First-principles data

formula	symmetry	system	theory	remark	result	experiment
orthorhombic Ti$_4$GaC$_2$ (021)	Cmcm, No. 63	Ga-terminated, with Ti beneath and, on the other side, Ti-terminated, with C beneath	r2SCAN	-	averaged surface energy E$_{surf}$ 2.62 J m-2; azimuthally averaged mean surface stress (tensile > 0) 2.2 N/m	-
VW4Se10	R3m	-	r²SCAN+rVV10	-	average phonon frequency of the V atoms 259 cm⁻¹; average phonon frequency of the W atoms 165 cm⁻¹; average phonon frequency of the Se atoms 194 cm⁻¹	-
hexagonal Nb$_3$Te$_4$	P6$_3$/m, No. 176	molybdenum dopant on a niobium site, 1 in 12	HSE06	-	energy of substitution 0.8 eV	-
orthorhombic RbSr2US5	#71	-	r²SCAN+rVV10	-	hole effective mass along the b axis 42 m₀	-
rhombohedral C$_2$PCl$_9$	R$\bar{3}$m, No. 166	-	r²SCAN+rVV10	-	calculated electronic band gap 3.9 eV	-
AgMg2GaSe4	I-42m	-	HSE06	-	calculated min. direct gap 2.53 eV; calculated E$_g$ (with SOC) 2.47 eV	-
tetragonal CaPdPtGe$_2$ (101)	P4/nmm, No. 129	terminated by half a plane of Ca, with PdGe beneath	r2SCAN	-	surface energy per unit area 1.0 J m-2	-
rhombohedral LaFe	R$\bar{3}$m, No. 166	-	r²SCAN+rVV10	-	calculated density 6.64 g/cc	-
triclinic AgHg$_2$I$_5$	P1, No. 1	-	r²SCAN+rVV10	-	energy above the convex hull 36 meV atom⁻¹; cohesive energy per atom 1.77 eV per atom; calculated density 6.15 g/cc; ΔH$_f$ (incl. SOC) -0.275 eV per atom	-
tetragonal CuAlGeSe$_4$ (001)	I$\bar{4}$, No. 82	terminated by half a plane of Al, with 2 Se beneath, from the bulk band edges	HSE06	-	valence band maximum below the vacuum level 6.2 eV	-
rhombohedral RhPt$_4$	R$\bar{3}$m, No. 166	-	HSE06	-	calculated electronic band gap 0.0 eV	-
rhombohedral lanthanum zinc titanate (La$_2$ZnTiO$_6$)	R$\bar{3}$, No. 148	-	r²SCAN+D3(BJ)-ATM	-	calculated electronic band gap 3.4 eV	La2ZnTiO6 (P21/c): band gap 3.9 eV (powder, diffuse reflectance)
rhombohedral Ba$_2$CaZn$_3$O$_3$S$_3$	R3, No. 146	-4.5% biaxial strain in the (0001) plane, other dimensions held	r²SCAN+D3(BJ)	-	⟨ε$_∞$⟩ 4.709; n$_{avg}$ (long-wavelength limit, mean over directions) 2.170; double refraction (n$_e$ − n$_o$) -0.177	-
monoclinic Ta$_2$Nb$_5$W$_5$	C2/m, No. 12	-	r2SCAN	-	bulk modulus B$_0$ 230 GPa	-
hexagonal Sc$_3$Zn$_4$Ge$_2$	P$\bar{6}$2m, No. 189	-	r2SCAN	-	electric field gradient (EFG) V$_{zz}$ at scandium nuclei -1.68 ×10²¹ V/m²; asymmetry parameter of the electric field gradient at Sc 0.61; abs(C$_Q$) for Sc 8.95 MHz; highest ν$_{NQR}$(Sc) 1.84 MHz; electric field gradient (EFG) V$_{zz}$ at germanium nuclei -9.01 ×10²¹ V/m²; asymmetry parameter of the electric field gradient at Ge 0.00	-
rhombohedral CaGa$_2$As$_2$	R$\bar{3}$m, No. 166	germanium dopant on an arsenic site, in the growth that favours it most	r²SCAN with HSE06 band edges	Its formation energy is below zero at every Fermi level, so either the crystal takes up this defect in bulk, or a competing phase that would limit it isn't listed	E$_f$(q = 0, E$_F$ = E$_{VBM}$) -0.18 eV; E$_f$(q = -1, E$_F$ = E$_{VBM}$) -0.18 eV	-